We ran r²SCAN+rVV10 on NpS2Br2 [#12] and found that its V/N is 29 Å³ per atom. We ran r²SCAN+U on ScSnMoO6 [#102] (T = 600 K) and found that its lattice contribution to the thermal conductivity is 6.4 W/m-K, its lattice thermal conductivity κ_pure of isotopically pure material is 6.5 W/m-K, its lattice thermal conductivity of a polycrystal with 100 nm grains is 4.8 W/m-K, its lattice component of thermal diffusivity is 2.0 mm²/s, its isochoric volumetric heat capacity is 3.24 MJ/(m³ K) and its heat-capacity-weighted anharmonic phonon linewidth as a percentage of frequency is 3.8. When lithium ditungstate (Li2W2O7) [#2] is calculated with GW (G0W0 from r²SCAN), the computed direct band gap is 6.05 eV, the renormalisation factor Z at the valence-band maximum is 0.76, the quasi-particle pole strength at the conduction band bottom is 0.80, the computed Eg (with SOC) is 5.95 eV and the computed min. direct gap (incl. SOC) is 6.02 eV. In experiments on Li2W2O7 (P-1), the band gap is 4.03 eV (powder, UV-Vis diffuse reflectance) and the optical gap is 4.03 eV (powder, absorption onset in UV-Vis diffuse reflectance). When VFeP [#62] is calculated with r2SCAN, the mass density is 6.77 g/cm³, the energy relative to the most stable decomposition products is -75 meV atom⁻¹, the E_coh is 4.95 eV/atom and the density of states at the Fermi level is 0.24 per eV per atom. We ran r²SCAN+SOC on RuCo3 [#187] and found that its net magnetization is 1.2 μB per atom. We ran PBEsol on Rh2O3(II)-type indium(III) oxide (+1.5% axial strain in the [010] direction) and found that its min. optical phonon freq. at Γ (imag. as negative) is 93.02 cm^-1. We ran r2SCAN on Hf2V3Ni [#166] (cell parameters taken from Ta2V3Ni) (remark: without LO-TO splitting) and found that its top zone-centre optical mode is 364 cm^-1. We ran r2SCAN on Na2BiInS4 [#10] and found that its Bi 6s electron count per atom (filled states) is 2.0, its occupied Bi 6s band centre relative to the VBM is -9.55 eV, its Bi 6p electron count per atom (filled states) is 2.1, its In 5s electron count per atom (filled states) is 0.9, its occupied In 5s band centre relative to the VBM is -5.90 eV and its In 5p electron count per atom (filled states) is 1.5. When Cs3CrS3 [Cmce] is calculated with r²SCAN+rVV10, the net magnetization is 0.4 μB per atom. We ran r²SCAN+U on CaCr4(PO4)4 [#1] and found that its formation enthalpy is -2.5 eV/atom. We ran r2SCAN on schreibersite (Fe2NiP) and found that its EFG Vzz (Ni) is 3.06 ×10²¹ V/m², its asymmetry parameter η of the Ni EFG tensor is 0.45, its magnitude of CQ(Ni) is 12.0 MHz, its position of the highest-frequency peak in the nickel NQR spectrum is 6.19 MHz, its EFG Vzz (P) is -2.19 ×10²¹ V/m² and its asymmetry parameter η of the P EFG tensor is 0.89. When Rh3Zn [#47] is calculated with BEEF-vdW, the density of states N(E) averaged over approximately EF ± 0.2 eV is 1.220 states/eV per atom, the Fermi velocity averaged over the Fermi surface is 2.622 10⁵ m/s, the free-carrier plasma energy averaged over all directions is 4.834 eV and the product of resistivity and electron mean free path, averaged over directions is 7.824 10⁻¹⁶ Ω m². We ran r²SCAN+DMFT at 600 K with a fixed double counting on ZrMn6Ga2Sn4 [#191] and found that its daylight transmittance of a 10 nm film of the metal from dynamical mean-field theory is 21 %, its PM-phase bandgap Eg in the DMFT calculation of optical spectra is 0.0 eV, its DMFT optical spectral weight below 0.5 eV relative to band theory is 66 %, its DMFT-calculated linear absorption coefficient for 5000 nm light is 20.9 per μm, its DMFT-calculated reflectivity R at λ = 5000 nm is 79 % and its share of incident solar energy absorbed by a flat surface in DMFT is 44 %. When TbAgAs2 [#62] is calculated with r2SCAN, the unscreened Drude plasma frequency ħω_p is 2.47 eV, the lowest of the three principal unscreened plasma energies is 0.77 eV, the lowest bulk plasmon energy is 15.24 eV, the solar absorptivity of the opaque material is 51 %, the daylight transmission at 10 nm thickness is 22 % and the spectral width of the hyperbolic regime is 0.00 eV. When Cu3Au3Ag2In6Sn2 [Fmm2] is calculated with PET-MAD-S 1.6 (machine-learned potential), the maximum zone-centre vibrational frequency of the computational cell is 176.8 cm^-1 and the enthalpy of mixing ΔH_mix from the Pmm2 end members Au3AgIn3Sn and Cu3AgIn3Sn is 16.8 meV atom⁻¹. We ran r2SCAN on the 237Np Mössbauer spectrum of Li2CdNpF8 [I-4] and found that its Np isomer shift δ (vs. NpAl2) is -6 mm/s. When La3AgGeTe7 [#173] is calculated with r²SCAN+rVV10, the B/G is 1.92, the longitudinal elastic wave velocity (vl) is 3.46 km/s, the vt is 1.92 km/s, the average speed of sound is 2.14 km/s, the Debye temperature is 201 K and the minimum lattice thermal conductivity is 0.41 W/m-K. When BaPdGe3 [#107] (-1% axial strain in the [110] direction) is calculated with LDA, the density of states N(E) averaged over approximately EF ± 0.2 eV is 0.367 states/eV per atom, the strain energy per atom is 0.683 meV atom⁻¹ and the uniaxial stress (tension positive) is -1.022 GPa. We ran r²SCAN+U on Sr7CaMn3Ti5O24 [Cm] and found that its electron DOS effective mass is 0.98 m_e, its conduction band effective density of states Nc at 300 K is 2.4e+19 per cm³, its splitting between the lowest CB and the next like-spin CB is 0.05 eV, its effective mass of holes is 1.8 m_e, its hole density-of-states effective mass is 3.3 m_e and its VB effective density of states at 300 K is 1.5e+20 per cm³. When potassium (K) [#229] ((001) plane strained biaxially by -2%) is calculated with AM05, the density of states N(E) averaged over approximately EF ± 0.2 eV is 0.752 states/eV per atom, the Fermi velocity averaged over the Fermi surface is 8.249 10⁵ m/s, the strain energy per atom is 0.601 meV atom⁻¹ and the average in-plane stress (σxx + σyy)/2 (tensile > 0) is -0.049 GPa. When Zr4AgZn [#123] is calculated with r²SCAN+D3(BJ)-ATM, the formation enthalpy is -0.2 eV/atom. When Ca2Ge4AsP3 [Pm] (+6.75% shear strain between [010] and [001]) is calculated with rVV10, the min. optical phonon freq. at Γ (imag. as negative) is 60.09 cm^-1. When BaMgGe2 [#62] is calculated with r2SCAN (remark: metallic, and in good metals electrons carry most of the heat), the B/G is 1.42, the longitudinal elastic wave velocity (vl) is 4.22 km/s, the vt is 2.55 km/s, the average speed of sound is 2.82 km/s, the Debye temperature is 283 K and the minimum lattice thermal conductivity is 0.59 W/m-K. When amorphous germanium-selenium (6 at.% Ge and 94 at.% Se) is calculated with r²SCAN+rVV10 (remark: a learned potential made the glass), the ρ is 4.16 g/cm³. We ran r2SCAN on YRh2Zn [#123] and found that its shortest Rh–Zn bond length is 2.78 Å and its shortest Y–Rh bond length is 2.78 Å. When the crystalline Nb3AlN4/a-HfO2 interface, with 7 O/nm² at the interface is calculated with r2SCAN (remark: a learned potential made the glass; this method failed its lab check), the WF_eff is 4.809 eV. We ran PBEsol on ScV2MoC3H [R3m] and found that its logarithmic average phonon frequency ω_log is 39.4 meV, its clean-limit London penetration depth is 86 nm, its ξ0 (clean limit) is 20 nm, its relative spread of the superconducting gap Δk across the Fermi surface is 54 % and its electron–phonon coupling constant times mean square phonon energy is 2080 meV². We ran r2SCAN on a (110)-oriented surface of YCuO3 [#62] (top layer half a plane of O, then half a plane of O and Y, from the bulk band edges) and found that its surface electron affinity is 6.1 eV. When NiCo5O12 [#2] is calculated with r²SCAN+U+rVV10, the Ni RMS displacement per axis at 0 K is 0.034 Å, the Co RMS displacement per axis at 0 K is 0.035 Å and the O RMS displacement per axis at 0 K is 0.050 Å. When Sr5AuZn2 [#140] is calculated with r2SCAN, the worst-axis ρ0λ is 42.6 ×10⁻¹⁶ Ω m². We ran r2SCAN on a (101)-oriented surface of SrAl4 [#139] (top layer half a plane of Sr, then Al) and found that its γ_surf is 0.9 J/m2. When electrons in TbVO4 [I41/amd] is calculated with HSE06, the S at carrier concentration 1e+18 cm⁻³ and T = 300 K is -506 μV/K, the S at carrier concentration 1e+19 cm⁻³ and T = 300 K is -310 μV/K, the S at carrier concentration 1e+20 cm⁻³ and T = 300 K is -133 μV/K and the S at carrier concentration 1e+21 cm⁻³ and T = 300 K is -35 μV/K.